DFT results

trigonal Ni2In2Sb in P-3m1, #164 by MACE-MPA-0 (machine-learned potential) -> lowest optical phonon frequency at Γ (imaginary shown as negative) 86.22 cm-1
tetragonal BaPt2GaSi in P4/nmm, #129 by r2SCAN -> compression modulus 101 GPa
AgSn4Se5 in I4/m, (001) surface by r2SCAN+rVV10 -> work function 4.48 eV
tetragonal ScAl2Sn in I4/mmm, #139 by r2SCAN (remark: metallic, and in good metals electrons carry most of the heat) -> Pugh's ratio B/G 1.35, longitudinal wave speed cL 5.98 km/s, vt 3.65 km/s, average elastic wave velocity vm 4.03 km/s, Debye temperature 447 K, minimum lattice contribution to the thermal conductivity 1.0 W/m-K
tetragonal LaRhIrSi2 in I-4m2, #119 by r2SCAN -> unscreened free-electron (Drude) plasma energy 4.05 eV, smallest principal Drude plasma energy ħω_p 3.26 eV, position of the lowest plasmon resonance 15.17 eV, solar-weighted absorptance of an optically thick sample 48 %, luminous transmittance of a 10 nm thick film 31 %, spectral extent of optical hyperbolicity 0.00 eV
KMgH3 in Pm-3m by r2SCAN -> mean atoms-in-molecules (AIM) basin volume for K 18.8 Å3, mean atoms-in-molecules (AIM) basin volume for Mg 6.1 Å3, mean atoms-in-molecules (AIM) basin volume for H 12.9 Å3
Sr2Sn4TeS5 in C2 by r2SCAN -> volumetric mass density 4.558 g/cc, mean nearest-neighbour distance 2.771 Å, unit-cell parameter a 7.210 Å, lattice parameter b 13.29 Å, unit-cell edge length c 7.541 Å, cell angle beta (conventional cell) 109.0 degrees
monoclinic CoTiSe4 in P2/m, #10 by r2SCAN+rVV10 -> avg. Im ε_inter for λ from 800 to 2500 nm 14
monoclinic KBa2AcS4 in P2/m, #10 by r2SCAN+rVV10 -> theoretical bandgap energy 1.94 eV
rhombohedral InSbSe2 in R3m, #160 by r2SCAN+rVV10 -> theoretical Eg^dir 0.451 eV
Ga4P3Sb in Amm2 by PET-OMat-S+D3(BJ) (machine-learned potential) -> lowest optical phonon frequency at Γ (imaginary shown as negative) 41.28 cm-1
monoclinic MgNi2(SeO3)2Cl2 in C2/m, #12 by r2SCAN+U -> separation of the two highest valence bands in the VBM spin channel 0.00 eV
Ni2AuCd in P4/mmm, -0.5% uniaxial strain along [100] by BEEF-vdW -> lowest optical phonon frequency at Γ (imaginary shown as negative) 77.07 cm-1
hexagonal Fe2B3 in P6_3/mmc, #194 by r2SCAN -> compression modulus 290 GPa
3R-CuGaO2 by DD-r2SCANH with spin-orbit coupling -> theoretical bandgap energy 2.86 eV; vs experimental value: band gap 2.55 eV (powder, optical absorption)
triclinic ordered GeSe0.25S0.75 in P-1, #2 by r2SCAN+rVV10 and r2SCAN -> Raman shift Δν̃ of the most intense peak 192 cm-1, strongest Raman peak area as % of total spectral area 26, Raman efficiency (strongest line) 13000 ×10⁻⁹ per cm per sr, total Raman scattering efficiency 50000 ×10⁻⁹ per cm per sr, mean ε∞ 11.21
monoclinic Ni2PdTe2 in C2/c, #15 by r2SCAN -> Te 5p orbital occupancy per atom 4.3, centroid of the occupied Te 5p PDOS (EF = 0) -4.45 eV
Mg7Au2 in P-3m1 by r2SCAN -> theoretical bandgap energy 0.00 eV
triclinic Hg2WBr8 in P-1, #2 by r2SCAN+rVV10 -> E_hull 65 meV atom⁻¹, cohesive energy Ec 2.46 eV atom⁻¹, volumetric mass density 6.17 g/cc, SOC-corrected formation energy -0.475 eV atom⁻¹
AgCuS(001) covered by Cd(0001) by r2SCAN+rVV10 -> shortest distance across the interface 2.74 Å, interfacial dipole -1.35 eV
GeSb2Te4(0001) covered by ilmenite-type CaSnO3(0001) by r2SCAN+rVV10 -> ideal work of separation 0.34 J m⁻², shortest distance across the interface 3.36 Å, interfacial dipole -0.64 eV
rhombohedral SrZn(SeO4)2 in R-3, #148, temperature: 300 K by r2SCAN -> phonon thermal conductivity (κph) 1.2 W/m-K, isotopically pure κph 1.2 W/m-K, lattice thermal conductivity at a grain size of 100 nm 1.1 W/m-K, lattice thermal diffusivity αL 0.50 mm²/s, ρc_v 2.42 MJ/(m³ K), heat-capacity-weighted anharmonic linewidth-to-frequency ratio in percent 6.2
orthorhombic Ba2YSb2 in Ibam, #72 by r2SCAN+rVV10 -> ⟨q_Bader⟩(Ba) 1.26 e, ⟨q_Bader⟩(Y) 1.40 e, ⟨q_Bader⟩(Sb) -1.96 e
monoclinic AlAsSe4 in C2/c, #15 by r2SCAN+rVV10 -> compression modulus 14 GPa
rhombohedral Sc4NiCu2Zn in R-3m, #166 by r2SCAN (remark: metallic, and in good metals electrons carry most of the heat) -> Pugh's ratio B/G 2.07, longitudinal wave speed cL 5.48 km/s, vt 2.97 km/s, average elastic wave velocity vm 3.31 km/s, Debye temperature 384 K, minimum lattice contribution to the thermal conductivity 0.96 W/m-K
hexagonal Ba2Sr3Al5Sn in P-6m2, #187 by r2SCAN -> unscreened free-electron (Drude) plasma energy 2.14 eV, smallest principal Drude plasma energy ħω_p 1.60 eV, position of the lowest plasmon resonance 10.54 eV, solar-weighted absorptance of an optically thick sample 47 %, luminous transmittance of a 10 nm thick film 26 %, spectral extent of optical hyperbolicity 0.00 eV
TlInS2(0001) covered by hexagonal Co(0001) by r2SCAN+rVV10 (remark: this method failed a lab check: work of separation) -> ideal work of separation 0.766 J m⁻²
Fe3Co in P4/nmm by r2SCAN -> total magnetic moment per atom 2.49 Bohr magnetons per atom; vs experimental value: Fe3Co (phase not stated): saturation moment per atom 2.5 μB (approximate peak value of Fe-Co alloys near this composition)
tetragonal Al2GeTe in I-42d, #122, strained +1.5% in shear between [100] and [001] by r2SCAN -> lowest optical phonon frequency at Γ (imaginary shown as negative) 77.80 cm-1, ⟨ε∞⟩ 10.08, n∞ (orientational average) 3.175
cubic Cd6SnO8 in Fm-3m, #225 by r2SCAN -> splitting of the top two valence bands 0.00 eV
monoclinic K2NaInBr4 in P2/m, #10 by r2SCAN+rVV10 -> electron effective mass mn* (density of states) 0.70 mₑ, effective density of states in the conduction band at 300 K 1.5e+19 cm⁻³, energy distance from the lowest conduction band to the next 0.96 eV, effective mass (holes) 2.4 mₑ, DOS effective mass m*_DOS (holes) 3.3 mₑ, effective valence band density of states (300 K) 1.5e+20 cm⁻³
tetragonal MgSb2O4 in P4_2/mbc, #135 by r2SCAN, of the electrons alone, at long wavelengths -> optical anisotropy Δn 0.081, refractive index n 2.050